{"formula": "tetragonal Ti2Pd2Al", "sg": "#139", "xc": "anisotropic Eliashberg theory in PBEsol", "Tc obtained by solving the anisotropic Eliashberg equations [K]": 0.4}
{"formula": "hexagonal HgSn7", "sg": "#191", "xc": "anisotropic Eliashberg theory in PBEsol", "Tc obtained by solving the anisotropic Eliashberg equations [K]": 3.7}
{"formula": "half-Heusler MgCuSn", "xc": "anisotropic Eliashberg theory in PBEsol", "Tc obtained by solving the anisotropic Eliashberg equations [K]": 0.0}
{"formula": "Ti2ZnN", "sg": "P63/mmc", "xc": "anisotropic Eliashberg theory in PBEsol", "Tc obtained by solving the anisotropic Eliashberg equations [K]": 1.0}
{"formula": "NiAs-type cobalt monoantimonide", "measured": "CoSb (FeSe type, P4/nmm): superconducting temperature 14 K (monolayer film on SrTiO3 substrate, magnetic measurement)", "xc": "anisotropic Eliashberg theory in PBEsol", "Tc obtained by solving the anisotropic Eliashberg equations [K]": 0.0}
{"formula": "rhombohedral Ca2Rh3Ga", "sg": "#166", "xc": "anisotropic Eliashberg theory in PBEsol", "Tc obtained by solving the anisotropic Eliashberg equations [K]": 0.2}
{"formula": "CrSi2-type HfSn2", "xc": "anisotropic Eliashberg theory in PBEsol", "Tc obtained by solving the anisotropic Eliashberg equations [K]": 0.0}
{"formula": "orthorhombic PdAsS", "sg": "#31", "xc": "anisotropic Eliashberg theory in PBEsol", "Tc obtained by solving the anisotropic Eliashberg equations [K]": 1.9}
{"formula": "rhombohedral Pd4Ga3Si", "sg": "#146", "xc": "anisotropic Eliashberg theory in PBEsol", "Tc obtained by solving the anisotropic Eliashberg equations [K]": 0.0}
{"formula": "tetragonal MgTlBiH", "sg": "#129", "xc": "anisotropic Eliashberg theory in PBEsol", "Tc obtained by solving the anisotropic Eliashberg equations [K]": 3.2}
{"formula": "hexagonal ScBeB", "sg": "#187", "xc": "anisotropic Eliashberg theory in PBEsol", "Tc obtained by solving the anisotropic Eliashberg equations [K]": 9.4}
{"formula": "tetragonal Lu2RhIr", "sg": "#123", "xc": "anisotropic Eliashberg theory in PBEsol", "Tc obtained by solving the anisotropic Eliashberg equations [K]": 0.0}
{"formula": "NaCl-type tin monophosphide", "measured": "superconducting temperature 2.8 K", "xc": "anisotropic Eliashberg theory in PBEsol", "Tc obtained by solving the anisotropic Eliashberg equations [K]": 1.0}
{"formula": "orthorhombic SrAcTl2", "sg": "#38", "xc": "anisotropic Eliashberg theory in PBEsol", "Tc obtained by solving the anisotropic Eliashberg equations [K]": 2.1}